DFT results

Sr3B2O6 (R-3c) was studied in PBEsol, where its bulk modulus equals 81 GPa.
In experiments on C6H8AuCl5N4 (C2/c), the volume is 14.07 Å³/atom (213 K, diffraction). monoclinic C<sub>6</sub>H<sub>8</sub>AuCl<sub>5</sub>N<sub>4</sub> (C2/c, monoclinic) was studied in r2SCAN+rVV10, where its volume equals 14 Å³/atom.